Calculated properties

Compound  Space group  Case  Theory  Remark  Result  experiment
SiO$_2$  I$\bar{4}$3m  -  HSE  -  computed least direct gap 7.66 eV  SiO2 (P42/mnm): optical gap 8.75 eV (single crystal, 290 K, optical absorption threshold)
InCa$_2$  Pnma  (001) in-plane biaxial strain of +1%  PBE+D3(BJ)  -  density of states within about 0.4 eV of the Fermi level 0.781 states/eV per atom  -
PtSr$_2$  Pa$\bar{3}$  -  GGA-PBE  -  net moment 0.00 μB per atom  -
Pd$_2$Sr$_2$N  Pmmm  -  r²SCAN  -  volume 21.6 Å³ per atom  -
YC$_2$  P6/mmm  -  PET-OMAD-S (machine-learned potential)  doubtful: it relaxed to a cell whose proportions differ from the given one's by over 8%  lowest optical phonon at the zone centre (negative if imaginary) 305.2 cm⁻¹  -
Rb$_2$SrTe$_2$O$_6$  R$\bar{3}$  -  GGA-PBEsol  -  share of the other modes' expansion at 300 K that stiffening modes cancel, by PBEsol 0.0 %  -
Ti$_2$NBr  P$\bar{6}$m2  (0001) in-plane biaxial strain of -1%  GGA-PBE  -  computed band gap 0.00 eV  -
Mo$_2$YLiO$_8$  I$\bar{4}$  -  r2SCAN+U  -  volume 12.2 Å³ per atom  Mo2YLiO8 (P-1): volume 13.00 Å³/atom (diffraction)
Al$_2$InAs$_2$Sb  I$\bar{4}$m2  -  rSCAN  -  mean electron mass 0.11 electron masses  -
Mg$_2$CaSbAs  P3m1  superlattice, 1/1 stacking  PET-OMAD-S (machine-learned potential)  -  volume 25.3 Å³ per atom  -
cubic InAs  F$\bar{4}$3m  +1.5% uniaxial deformation along [111]  HSE  -  computed band gap 0.30 eV  unstrained InAs (F-43m): band gap 0.36 eV
PbWO4  I41/amd  -  r2SCAN+rVV10  -  energy of formation -2.04 eV per atom  PbWO4 (I41/a): formation enthalpy -1.937 eV/atom (298 K, Kubaschewski's thermochemical tables)
Bi$_2$Se$_3$  P$\bar{3}$m1  -  HSE06+D3  -  computed least direct gap 0.77 eV; density 7.79 g/cm³  Bi2Se3 (tetradymite, R-3m): band gap 0.27 eV (298 K), density 7.51 g/cm³
silver subfluoride (Ag$_2$F)  -  -  r2SCAN+rVV10  -  energy of formation -0.86 eV per atom  formation enthalpy -210.7 kJ/mol (anti-CdI2 type, 298 K)
Zr$_3$HfC$_4$  Cmmm  -  GGA-PBE  -  density 8.025 g/cm³; mean distance to the nearest neighbour 2.342 Å; lattice constant a 6.639 Å; lattice constant b 9.390 Å; lattice constant c 3.320 Å; mean distance from C to its 6 nearest neighbours 2.348 Å  -
MnLaSi$_2$  Cmcm  (001) surface plane, 4.0-Å-thick slab  r2SCAN+rVV10  -  density of states within about 0.2 eV of the Fermi level 0.436 states/eV per atom; spin polarisation near the Fermi level -16.18 %; largest spin moment on one atom 3.549 μB  -
Li$_4$NCl  R$\bar{3}$m  -  r2SCAN+rVV10  -  shear modulus 34 GPa; Young's modulus 81 GPa  -
HfSiO$_4$  Cmmm  (010) surface plane, 9.8-Å-thick slab  GGA-PBEsol  doubtful  computed band gap 1.11 eV  bulk HfSiO4 (amorphous): band gap 6.0 eV
NiLa$_2$Ba$_6$C  P$\bar{3}$m1  without spin polarization  r²SCAN  -  density 4.41 g/cm³; cohesive energy 3.21 eV/atom; states at Fermi level 1.232 per eV per atom  -
WLiN$_2$H$_3$  P$\bar{6}$m2  -  vdW-DF3-opt2  -  energy of formation -0.50 eV per atom  -
KMnVF6  Imma  -  r2SCAN+U  -  energy of formation -3.09 eV per atom  -
VNbTh$_2$S$_6$  P2$_1$/c  -  r²SCAN  -  largest atomic moment 2.10 μB; magnetisation 0.00 T; size of the spin polarisation at Fermi level 24 %; lead of parallel spins over the best other order -140.7 meV per magnetic atom  -
AuPd2InSn2  P-3m1  -  GGA-PBEsol  -  volume 19.4 Å³ per atom  -
Cu$_3$KSe$_2$  P$\bar{3}$m1  -  HSE  -  computed least direct gap 2.45 eV  -
NbGaOCl$_5$  P$\bar{1}$  -  HSE  -  computed least direct gap 2.72 eV  -
GaF$_3$  Pm$\bar{3}$m  -  r²SCAN  -  electronic permittivity 2.06; lowest optical vibration at Γ 172 cm⁻¹; highest vibration at Γ, with the longitudinal shift 694 cm⁻¹  -
BaBr$_3$  P$\bar{1}$  -  r2SCAN+rVV10  -  volume 35.0 Å³ per atom  -
Ir$_2$LaB$_2$C  I4/mmm  -  isotropic Eliashberg theory in PBEsol  -  superconducting temperature by isotropic Eliashberg theory 0.0 K  -
HF with trifluoroacetic acid, 120 °C, 5000 Pa  -  -  B3LYP-D3(BJ) saddle energies with OrbMol vibrations in Eyring rates  the pressure is the additive's, beside 1,000 Pa of HF  helper's share of the nitride's rate 1; log10 of the nitride's etch rate in nm/min 0.04; log10 of the selectivity for nitride 8.79  -
AgMg$_2$Li  Fm$\bar{3}$m  element: Ag  PBEsol, harmonic  -  lowest optical phonon at Γ (negative if imaginary) by PBEsol 147 cm⁻¹; highest phonon at Γ without the LO shift by PBEsol 339 cm⁻¹; lowest phonon among the waves that double the cell (negative if imaginary) by PBEsol 67 cm⁻¹; most imaginary phonon (negative, or 0 if there is none) by PBEsol 0 cm⁻¹; top of the phonon spectrum by PBEsol 352 cm⁻¹; mean phonon frequency by PBEsol 193 cm⁻¹  -
LaRaTlF$_6$  I4mm  -  r²SCAN  -  net moment 0.00 μB per atom  -
CrBa$_2$S$_2$Br$_2$  I4/mmm  -  r2SCAN+rVV10, averaged at 300 K  -  mean hole mass 3.93 mₑ  -